[r²SCAN+rVV10] NiSe₂ in No. 164: V/N = 18 Å³ per atom; vs experimental value: NiSe2 (Pa-3): volume 17.67 Å³/atom (diffraction)
[DFT-r2SCAN] BiSe₆Sr₂Ti in No. 148 (remark: doubtful: the average over energy may be far from the value at the Fermi level itself, and can even change the other way): density of states within about 0.2 eV of the Fermi energy = 0.624 states/eV per atom